compound  space group  system  functional  theoretical band gap [eV]  observed
TlTaS3  Pnma  on the r2SCAN structure  G₀W₀@PBE  1.19  band gap = 0.78 eV (chain structure of edge-sharing double octahedra, powder, optical measurement)